{"formula": "MgP2O6", "sg": "P43212", "xc": "r2SCAN, of the electrons alone, at long wavelengths", "birefringence": 0.012, "refractive index": 1.534, "observed": "MgP2O6 (amorphous): refractive index 1.4974 (at 546.1 nm)"}
{"formula": "LuNiP", "sg": "#62", "xc": "r2SCAN meta-GGA", "shear modulus [GPa]": 81, "Young's modulus [GPa]": 206}
{"formula": "F4MnRb", "sg": "#12", "xc": "GGA-PBE", "formation energy [eV per atom]": -2.60}
{"formula": "Ba5Ge2S19Zr5", "sg": "#4", "xc": "r2SCAN meta-GGA", "magnetic moment [μB per atom]": 0.00}
{"formula": "Ba3Fe8Ge2As6", "sg": "Amm2", "xc": "r2SCAN meta-GGA", "density [g/cm³]": 5.65, "energy above competing phases [meV/atom]": 99, "cohesive energy [eV/atom]": 4.05}
{"formula": "C4UZr3", "sg": "#221", "xc": "r2SCAN meta-GGA", "remark": "the magnetic order is undecided", "magnetic moment [μB per atom]": 0.00}
{"formula": "C", "sg": "Fd-3m", "case": "-1.6% biaxial strain in the (001) plane", "xc": "GW (G₀W₀@PBE)", "theoretical smallest direct gap [eV]": 7.260, "observed": "unstrained C (diamond, Fd-3m): smallest direct gap 7.3 eV (Γ25'v to Γ15c)"}
{"formula": "LiCrBO4", "sg": "I-4", "xc": "GGA-PBE", "density [g/cm³]": 3.00, "energy above competing phases [meV/atom]": 107, "cohesive energy [eV/atom]": 5.59}
{"formula": "CaSbZn", "sg": "#187", "xc": "r2SCAN meta-GGA", "formation energy [eV per atom]": -0.74}
{"formula": "cubic caesium silver antimony chloride", "xc": "GGA-PBEsol", "lattice constant a [Å]": 10.57, "density [g/cm³]": 3.987, "mean distance to the nearest neighbour [Å]": 2.859, "shortest distance from Sb to its first shell of neighbours [Å]": 2.639, "longest distance from Sb to its first shell of neighbours [Å]": 2.639, "observed": "a = 10.713 Å (powder X-ray diffraction)"}
{"formula": "HgV2O6", "sg": "I4/mmm", "xc": "r2SCAN+U", "volume [Å³ per atom]": 31.6, "observed": "HgV2O6 (Pbca): volume 11.81 Å³/atom (diffraction)"}
{"formula": "bismuth nickel manganese oxide", "sg": "#15", "xc": "r2SCAN+U", "largest atomic moment [μB]": 2.73, "magnetisation [T]": 0.50, "lead of parallel spins over the best other order [meV per magnetic atom]": 13, "observed": "Bi2NiMnO6 (monoclinic double perovskite, C2): saturation moment per atom 0.41 μB (ceramic, 5 K, magnetic hysteresis loop)"}